DFT results

Compound, Space group, System, Method, Remark, Result, measured
orthoenstatite-type magnesium metagermanate, -, -, HSE06, -, computed least direct gap 4.99 eV; computed band gap with spin-orbit coupling 4.99 eV, "optical gap = 5.68 eV (polycrystal, 295 K, diffuse reflectance)"
ThFe4P12, Im-3, at 600 K, r2SCAN, -, frequency below which heat is carried (50%) 173 cm-1; frequency below which heat is carried (90%) 266 cm-1, -
monoclinic PrSc₃S₆, #11, -, r2SCAN, -, electron effective mass 0.79 m_e, -
monoclinic AgIn₈Bi₂, #12, -, r2SCAN, -, elastic constant (C46) 2.1 GPa, -
FeNi7, P-6m2, "Ag substituting for Ni (site 1 of 4), 3.57% Ag", SCAN+rVV10, -, largest spin moment on one atom 2.813 μB, -
monoclinic Na₂SnCd₂Te₄, #12, -, PBEsol, -, lowest optical phonon at the zone centre (negative if imaginary) 27.66 cm⁻¹, -
orthorhombic Sc₂ZrGa, #25, -, OFR2, -, density of states within about 0.2 eV of the Fermi level 0.893 states/eV per atom; mean Fermi velocity 2.492 10⁵ m/s, -
monoclinic CdZnTe₂, #8, "Te_Cd center, 2a (0, 0, 0)", r2SCAN+rVV10 with HSE06 band edges, further charges may be stable, zero phonon line (hole capture at charge -2) 1.22 eV; relaxation energy (hole capture at charge -2) 0.28 eV; mean phonon energy (hole capture at charge -2) 12 meV; classical barrier to nonradiative capture (hole capture at charge -2) 0.80 eV; emission peak if radiative (hole capture at charge -2) 0.94 eV; emission width at 300 K (hole capture at charge -2) 0.28 eV, -
alpha-Na₂PtO₃, #15, -, r2SCAN, -, magnetic moment 0.00 μB/atom, -
monoclinic RbFeSe₂, #15, "neutral V_Rb center, 32-atom simulation cell", LDA, doubtful, net spin moment of the cell 0.421 μB; largest spin moment on one atom 3.163 μB, -
tetragonal Ba₂AuIn₃Ga₄, #115, -, r2SCAN, -, states at the Fermi level 0.33 per eV per atom, -
orthorhombic Sr₂CoAlO₅, #46, (310) slab, r2SCAN, may be polar, surface energy 1.10 J/m2, -
tetragonal Zr₃Ni₂, #127, -, r2SCAN, -, states at the Fermi level 0.96 per eV per atom, -
orthorhombic CH₃Cl, #36, -, r2SCAN+rVV10, -, energy above hull 65 meV/atom; cohesive energy 3.52 eV/atom; density 1.50 g/cm³, -
orthorhombic La₃IrAu, #62, -, r2SCAN, -, states at the Fermi level per eV per atom of its element (La 5d) 1.10; states at the Fermi level per eV per atom of its element (La 4f) 0.11; states at the Fermi level per eV per atom of its element (Ir 5d) 0.16; states at the Fermi level per eV per atom of its element (Au 5d) 0.062, -
orthorhombic BaCaCuF₆, #74, -, r2SCAN+U, -, nearest neighbours (Cu–F) 1.94 Å; nearest neighbours (Ca–F) 2.26 Å; nearest neighbours (Ba–F) 2.69 Å, -
cubic cadmium monosulfide, #216, "Li_Cd center, Δμ at the growth limit of lowest defect ΔHf", r2SCAN with HSE06 band edges, further charges may be stable, formation energy with Fermi level at valence band top (charge +1) 0.88 eV; formation energy with Fermi level at valence band top (charge -1) 1.50 eV, -
Sb2S3, P-1, "interstitial H, in the growth that favours it most", r2SCAN+rVV10 with HSE06 band edges, further charges may be stable, formation energy with Fermi level at valence band top (charge +1) -0.07 eV; formation energy with Fermi level at valence band top (charge -1) 2.96 eV, -
skutterudite Sn₃Ir₂Se₃, -, -, r2SCAN, -, elastic constant (C11) 179 GPa; elastic constant (C12) 60.0 GPa; elastic constant (C13) 69.8 GPa; elastic constant (C33) 181 GPa; elastic constant (C44) 68.0 GPa; elastic constant (C14) 10.9 GPa, -
orthorhombic TiTaPt₂, #65, -, r2SCAN, -, nearest neighbours (Pt–Pt) 2.80 Å; nearest neighbours (Ti–Ta) 2.80 Å, -
monoclinic C₈H₈O₁₄P₂Sn₄, #14, -, r2SCAN+rVV10, -, electron density of states mass 14 m_e; effective density of conduction states at 300 K 1.3e+21 per cm³; distance to the next conduction band 0.00 eV; hole mass 2.6 m_e; hole density of states mass 5.3 m_e; effective density of valence states at 300 K 3.1e+20 per cm³, -
triclinic Fe₃(O₂)₄(PO₄)₂, #2, -, r2SCAN+U+rVV10, -, energy above hull 191 meV/atom; density 2.81 g/cm³, -
Pnma NdRhO₃(100) on F4̄3m AlP(110), -, -, r2SCAN+rVV10, -, work of separation 2.56 J/m²; shortest distance across 1.78 Å; interface dipole -0.665 eV, -
trigonal Ba₃Hf₂ZrO₉, #164, -, PBEsol, -, lowest optical phonon at the zone centre (negative if imaginary) 84.56 cm⁻¹; mean electronic relative permittivity 4.821; long-wavelength refractive index (mean over directions) 2.196; birefringence (extraordinary less ordinary index) 0.000, -
C16H10Cl4O6Zn, P-1, "F on O's site, site 2i at 0.03 0.97 0.68", HSE06, further charges may be stable, transition level above valence band (+1/-1) 1.70 eV; transition level below conduction band (+1/-1) 2.59 eV, -
Au3Ag4In2, C2/m, -, HSEsol+SOC, -, computed band gap 0.00 eV, -
monoclinic Rb₆InBi₃, #11, -, r2SCAN+rVV10, -, energy above hull 0.0 meV/atom; cohesive energy 2.03 eV/atom; density 4.80 g/cm³; formation energy with spin-orbit coupling -0.509 eV/atom, -
monoclinic La₅Y₂In₄, #10, -, r2SCAN, -, field gradient Vzz (Y) -4.39 ×10²¹ V/m²; field gradient's asymmetry (Y) 0.36, -
chalcopyrite silver aluminum ditelluride, -, temperature: 300, Boltzmann equation in r2SCAN+rVV10, -, "mean lattice thermal conductivity at 300 K by the Boltzmann equation in r2SCAN 1.52 W/(m K); lattice thermal conductivity in its worst direction at 300 K by the Boltzmann equation in r2SCAN 1.43 W/(m K); ratio of the best direction's lattice thermal conductivity to the worst's at 300 K by the Boltzmann equation in r2SCAN 1.10; mean width of the phonons, as a share of their frequency, at 300 K by the Boltzmann equation in r2SCAN 2.71 %; share of the lattice thermal conductivity that is tunnelling between modes at 300 K by the Boltzmann equation in r2SCAN 5.59 %", -
Li4Y3ThS8, R-3m, -, r2SCAN, -, volume 20.6 Å³/atom, -
LiIrS2, R-3m, -, PBEsol, -, formation energy -0.74 eV/atom, -
perovskite potassium trifluorocobaltate(II), #221, at T = 300 K, r2SCAN+U, -, frequency below which heat is carried (50%) 101 cm-1; frequency below which heat is carried (90%) 298 cm-1, -